Task: estimate the r²SCAN+rVV10 result for PtBr2F2 (space group Cmmm).
Answer: E_form -0.95 eV atom⁻¹

Task: estimate the HSE result for GeBrI (space group P3m1).
Answer: computed width of the largest electronic gap close to E_F 2.785 eV and computed electronic gap between occupied and empty levels 2.785 eV

Q: What does r²SCAN give for Hf2Ge2SbTe (space group P4mm)?
A: The volumetric mass density is 9.90 g/cm3, the decomposition energy ΔE_d (compound minus competing phases) is 29 meV atom⁻¹, the atomisation energy per atom is 4.83 eV atom⁻¹ and the electronic DOS g(E_F) is 0.31 per eV per atom.

Q: What does GGA-PBEsol give for SrNiBN (space group P4/nmm)?
A: The square-wire resistivity ρ (w = 8 nm, T = 300 K) is 153.3 μΩ cm.

Task: estimate the r²SCAN result for PtCdSn (space group Pnma).
Answer: solar absorptivity of a planar surface 36 %, negative of the ratio of the real to the imaginary part of the permittivity at 633 nm 0.16, optical reflectivity at a wavelength of 633 nm 61 %, visible light transmittance of a film 10 nm thick 19 %, polarization-dependent reflectance difference (633 nm) 10 points and ratio of the second-largest to the largest principal plasma energy 0.84

As measured, unstrained InP (zincblende, F-43m) has a band gap of 1.34 eV (298 K, direct).
Q: What does HSE06@PBE give for indium monophosphide (-0.75% biaxial strain in the (111) plane)?
A: The computed E_g is 1.36 eV.

Q: What does r²SCAN give for EuNi4B (space group P6/mmm)?
A: The maximum local magnetic moment is 6.60 Bohr magnetons, the magnetic polarization J is 1.02 T, the abs(P(E_F)) is 66 % and the energy change from FM to the most stable non-FM ordering is 8 meV per magnetic atom.

Q: What does r²SCAN+U+rVV10 give for FeWCl5 (space group C2/m)?
A: The maximum local magnetic moment is 3.56 Bohr magnetons, the magnetic polarization J is 0.00 T and the energy change from FM to the most stable non-FM ordering is -236 meV per magnetic atom.

In the lab, unstrained LiAl (Fd-3m) shows a resistivity of 21 μΩ cm (295 K).
Task: estimate the r²SCAN result for β-lithium aluminide (-2% biaxial strain in the (001) plane) (remark: doubtful).
Answer: resistivity ρ at 300 K 33.9 μΩ cm

Q: What does GGA-PBEsol give for ReZn (space group P-6m2)?
A: The atomic volume is 14.3 Å³/atom.

Q: What does HSE give for Li2GeI4 (space group Pnma)?
A: The computed E_g is 2.48 eV.

Task: estimate the GGA-PBE result for K5Mn6Sb6 (space group Cmm2).
Answer: net magnetic moment μ 0.00 μB per atom

When Si (Fd-3m) at ambient pressure is measured, the volume is 20.02 Å³/atom (298 K, diffraction).
Q: What does SCC-DFTB (tight binding) give for hexagonal diamond Si (space group P63/mmc) (at 2 GPa)?
A: The atomic volume is 20.0 Å³/atom.

Task: estimate the r²SCAN result for a sheet of HfSTe (+1% biaxial strain in its plane).
Answer: computed E_g 0.43 eV

Q: What does GGA-PBE give for TiMoRu6 (space group P-6m2)?
A: The atomic volume is 14.3 Å³/atom.

Task: estimate the LDA (VWN) result for lanthanum monoiodide (space group P63/mmc).
Answer: density of states N(E) averaged over approximately E_F ± 0.2 eV 0.585 states/eV per atom and average electron speed at the Fermi level 3.766 10⁵ m/s

Task: estimate the HSE result for LiYCoH5 (space group P4/nmm).
Answer: computed E_g 1.36 eV

Q: What does GGA-PBEsol give for Cu2InAlO4 (space group R-3m) (remark: doubtful)?
A: The mean clamped-ion dielectric constant is 5.556, the average κ_L at 300 K is 12.98 W/(m K), the phonon thermal conductivity perpendicular to the c-axis at 300 K is 11.97 W/(m K), the phonon thermal conductivity along the c-axis at 300 K is 15.00 W/(m K), the mean κ_lat of the monoisotopic crystal at T = 300 K is 13.14 W/(m K) and the long-wavelength index of refraction (isotropic average) is 2.357.

In experiments on Si0.5Ge0.5 (alloy, amorphous), the optical gap is 1.43 eV (film, hydrogenated a-Si,Ge:H, about 50 at.% Ge, magnetron sputtered, Tauc plot).
Q: What does GGA-PBE give for zinc-blende SiGe (space group F-43m) (-0.5% biaxial strain in the (001) plane)?
A: The computed E_g is 0.56 eV.

Q: What does PET-OMAD-S (machine-learned potential) give for RuGa (space group R-3m)?
A: The longitudinal wave velocity of the polycrystalline aggregate is 5.537 km s⁻¹, the speed of sound (shear waves, polycrystal) is 2.903 km s⁻¹ and the θ_D from elastic constants is 407.6 K.

Q: What does r²SCAN+rVV10 give for MnSnO3(OH) (space group Cc)?
A: The volumetric mass density is 5.79 g/cm3, the decomposition energy ΔE_d (compound minus competing phases) is 43 meV atom⁻¹ and the atomisation energy per atom is 4.75 eV atom⁻¹.

Task: estimate the r²SCAN result for skutterudite iridium triarsenide.
Answer: net magnetic moment μ 0.00 μB per atom

Q: What does r²SCAN give for MnCr4VS8 (space group P2/m)?
A: The maximum local magnetic moment is 4.21 Bohr magnetons, the magnetic polarization J is 0.00 T and the energy change from FM to the most stable non-FM ordering is -100 meV per magnetic atom.

Task: estimate the r²SCAN result for Ca2Ni4Zn13 (space group R3m).
Answer: volumetric mass density 6.90 g/cm3, decomposition energy ΔE_d (compound minus competing phases) 14 meV atom⁻¹, atomisation energy per atom 2.48 eV atom⁻¹ and electronic DOS g(E_F) 0.42 per eV per atom

Experiment gives AgBr (Fm-3m) a longitudinal speed of sound of 2.9 km/s and a Debye temperature of 145 K (single crystal).
Q: What does GGA-PBEsol give for rock-salt AgBr (space group Fm-3m)?
A: The longitudinal wave velocity of the polycrystalline aggregate is 3.117 km s⁻¹, the speed of sound (shear waves, polycrystal) is 1.241 km s⁻¹ and the θ_D from elastic constants is 147.6 K.

As measured, SbCuS2 (Pnma) has a thermal conductivity of 1.5 W/(m K) (300 K).
Task: estimate the GGA-PBEsol result for SbCuS2 (space group P3m1).
Answer: lowest optical-branch frequency at the BZ center (negative for an imaginary mode) 55.27 cm⁻¹, average κ_L at 300 K 2.488 W/(m K), phonon thermal conductivity perpendicular to the c-axis at 300 K 2.792 W/(m K), phonon thermal conductivity along the c-axis at 300 K 1.881 W/(m K) and mean κ_lat of the monoisotopic crystal at T = 300 K 2.493 W/(m K)

Q: What does HSE give for Cu4TiS4 (space group I-42m)?
A: The computed E_g is 2.38 eV.

Q: What does r²SCAN give for Pr2Ni2Sn (space group Immm) (remark: 4f moments left out)?
A: The net magnetic moment μ is 0.00 μB per atom.

Q: What does GGA-PBE give for V6GeSe (space group Pm-3)?
A: The net magnetic moment μ is 0.00 μB per atom.

Task: estimate the vdW-DF-C09 result for HfPtSi (space group F-43m).
Answer: computed smallest direct gap 2.106 eV

Experiment gives NaNbS2 (P63/mmc) a volume of 17.81 Å³/atom (diffraction).
Q: What does LAK give for NaNbS2 (space group P63/mmc)?
A: The atomic volume is 18.3 Å³/atom.

Task: estimate the GGA-PBEsol result for AuGa2 (space group Fm-3m) (at 5 GPa).
Answer: density of states N(E) averaged over approximately E_F ± 0.2 eV 0.278 states/eV per atom, average electron speed at the Fermi level 11.54 10⁵ m/s, polarization-averaged intraband plasma energy 7.683 eV and direction-averaged ρλ 10.83 10⁻¹⁶ Ω m²